Computed values

r²SCAN+SOC predicts that BaYAgSe2S (Cmcm) has an intrinsic electron or hole concentration at 900 K of 2.5e+15 per cm³. r2SCAN predicts that K6Si2O7 (P21/c) has a wavenumber of the most intense infrared band of 914 cm^-1, an integrated IR intensity (strongest peak) of 1244 km/mol, a total IR intensity of 6521 km/mol and a maximum polar LO phonon wavenumber of 998 cm^-1. HSE06 gives intermetallic Co<sub>5</sub>Ni (#123) (remark: doubtful: the run may have ended in a false, metastable or unconverged electronic or spin state) a lowest zone-centre optic mode frequency (negative when imaginary) of 98.16 cm^-1. MS-PBEl gives Bi3 La6 P1 Se2 (#12) (remark: doubtful: it includes the strain energy of another functional's geometry) a ΔE<sub>f</sub> of -1.51 eV atom⁻¹. r2SCAN predicts that TaNbN<sub>2</sub> (tantalum niobium nitride) (#189) has a ΔE<sub>f</sub> of -1.34 eV atom⁻¹. PET-OMat-S (machine-learned potential) gives TbCu2Al3 (P6/mmm) a lowest zone-centre optic mode frequency (negative when imaginary) of 113.9 cm^-1. HSE06 gives In4AlPAs4 (Imm2) (at 1.5 GPa) (remark: without LO-TO splitting) a maximum zone-center phonon frequency (no LO-TO splitting) of 364 cm^-1. HSE06 gives Y<sub>2</sub>BeO<sub>4</sub> (yttrium beryllium oxide) (#62) a calculated minimum direct energy gap of 5.76 eV and a calculated E<sub>g</sub> (with SOC) of 5.76 eV. r2SCAN predicts that intermetallic LaSc<sub>2</sub>Cu<sub>2</sub>Ga<sub>2</sub> (#166) has a 3d-projected electron count per Cu site in the occupied bands of 9.7, a mean energy of the filled copper 3d states measured from the Fermi level of -3.24 eV, a 4s-projected electron count per Ga site in the occupied bands of 1.2, a mean energy of the filled gallium 4s states measured from the Fermi level of -6.58 eV, a 4p-projected electron count per Ga site in the occupied bands of 2.9 and a mean energy of the filled gallium 4p states measured from the Fermi level of -1.96 eV. In the lab, GaAs (F-43m) shows a highest zone-centre phonon of 267.5 cm⁻¹ (zone-centre TO phonon). HSE06 gives GaAs (I4mm) (remark: without LO-TO splitting) a maximum zone-center phonon frequency (no LO-TO splitting) of 238 cm^-1. r²SCAN with HSE06 band edges gives zirconium incorporated on the bismuth sublattice (ZrBi) in low-temperature monoclinic bismuth orthophosphate (in the growth regime where the defect forms most readily) (remark: further charges may be stable) a formation energy at the VBM for charge state +1 of -2.28 eV. r²SCAN+rVV10 gives Ac1 K1 S4 Si1 (#11) a shortest Si–S distance of 2.10 Å, a shortest Ac–S distance of 2.97 Å and a shortest K–S distance of 3.24 Å. r²SCAN+U gives MgTi<sub>5</sub>O<sub>10</sub> (magnesium titanium oxide) (#11) a density of 3.80 g/cm³. HSE06+SOC predicts that In<sub>x</sub>Ga<sub>1−x</sub>As (x = 0.4375)/In<sub>0.4375</sub>Al<sub>0.4375</sub>Ga<sub>0.125</sub>As (substrate: In<sub>0.375</sub>Al<sub>0.625</sub>As(001)) has a conduction band offset of In<sub>0.4375</sub>Al<sub>0.4375</sub>Ga<sub>0.125</sub>As with respect to In<sub>0.4375</sub>Ga<sub>0.5625</sub>As of 0.423 eV, a valence band offset of In<sub>0.4375</sub>Ga<sub>0.5625</sub>As with respect to In<sub>0.4375</sub>Al<sub>0.4375</sub>Ga<sub>0.125</sub>As of 0.228 eV, a calculated E<sub>g</sub>(In<sub>0.4375</sub>Ga<sub>0.5625</sub>As) of 0.719 eV and a calculated E<sub>g</sub>(In<sub>0.4375</sub>Al<sub>0.4375</sub>Ga<sub>0.125</sub>As) of 1.37 eV. HSE06 predicts that La on Ca's site in CaGeO3 perovskite (Pnma) has a donor level (0/+1) above E<sub>v</sub> of 3.86 eV and a donor level (0/+1) below E<sub>c</sub> of 0.02 eV. r²SCAN+rVV10 predicts that Bi2OS2 (P4/nmm) (at 300 K) has a median MFP of heat-carrying phonons of 9.2 nm, a median group velocity v<sub>g</sub> of the heat carriers of 2.0 km/s and a median lifetime of the phonons responsible for heat conduction of 4.4 ps. r²SCAN+U gives Co<sub>2</sub>V<sub>2</sub>O<sub>7</sub> (cobalt(II) pyrovanadate) (#14) a shortest V–O distance of 1.64 Å and a shortest Co–O distance of 2.01 Å. r2SCAN predicts that K<sub>2</sub>BaSrI<sub>6</sub> (potassium barium strontium iodide) (#146) has an atomic volume of 50.6 Å³ per atom. HSE06 predicts that the (01-12) surface of Ca3MoO6 (R-3) (ending in CaO2 over Ca, from the bulk band edges) has a CBM depth below vacuum of 1.56 eV. MACE-MPA-0 (machine-learned potential) gives Al2 Au4 Bi1 Sb2 Sn3 (#121) (at the lattice parameters of Au<sub>4</sub>In<sub>2</sub>Sn<sub>3</sub>BiSb<sub>2</sub>) a lowest zone-centre optic mode frequency (negative when imaginary) of 19.15 cm^-1. r²SCAN+U gives CuZn2IrO6 (P21/c) a largest local spin moment inside an integration sphere of 0.95 μ_B, an avg. spin splitting (VBM − 1 eV to VBM) of 0.054 eV, an average spin splitting within 1 eV above the conduction band minimum of 0.055 eV and a maximum current spin polarization of 36 %. PBEsol gives S1 Se1 Sn2 Te2 (#3) a strong optical absorption onset E<sub>onset</sub> at 10 μm⁻¹ of 0.979 eV, a R(589 nm) of 52.49 %, a 589 nm refractive index of 2.942, an extinction coefficient at 589 nm of 3.038, a 193 nm refractive index of 1.304 and an extinction coefficient at 193 nm of 1.866. r2SCAN gives intermetallic Co<sub>13</sub>Pt<sub>3</sub> (#187) (remark: without LO-TO splitting) a maximum zone-center phonon frequency (no LO-TO splitting) of 273 cm^-1. RPA@r²SCAN gives BaAu4Sn (F-43m) a ΔE<sub>f</sub> of -0.36 eV atom⁻¹. r²SCAN with HSE06 band edges gives antisite arsenic on the niobium sublattice (AsNb) in As1 Nb1 O5 (#85) (remark: further charges may be stable) an emission bandwidth at 300 K for electron capture by a center of charge +1 of 0.72 eV. r²SCAN+rVV10 predicts that C<sub>20</sub>H<sub>26</sub>CdN<sub>4</sub>O<sub>12</sub>S<sub>2</sub> (#2) has an electron effective mass m* of 34.00 m₀. r²SCAN with HSE06 band edges gives sulfur incorporated on the oxygen sublattice (SO) in beta-beryllium monoxide (in the growth regime where the defect forms most readily) a defect formation enthalpy with the Fermi energy at midgap of 3.14 eV. r²SCAN+rVV10 predicts that a Li (110)/TiAl-terminated Ti<sub>3</sub>AlN (111) stack has an interfacial cleavage energy of 2.02 J/m^2, a metal–substrate work of adhesion W<sub>a</sub> (not exceeding 2σ_metal) of 1.10 J/m^2, an equilibrium contact angle of 0 ° and an equilibrium interfacial distance d<sub>0</sub> of 2.33 Å. r2SCAN gives EuPdF6 (R-3) a magnetic moment of 0.88 Bohr magnetons per atom. r²SCAN+U predicts that B2 Co1 O6 Sn1 (#148) has a N<sub>V</sub> (300 K) of 8.2e+20 per cm³, a spacing between the uppermost valence band and the next one of like spin of 0.07 eV and an energy separation between the spin-up and spin-down valence-band maxima of 0.13 eV. r²SCAN+U and HSE06 gives mikasaite (iron(III) sulphate) a maximum polar LO phonon wavenumber of 1276 cm^-1. r²SCAN+rVV10 predicts that B1 O8 Tc1 Te1 (#20) has an atomic volume of 14.3 Å³ per atom.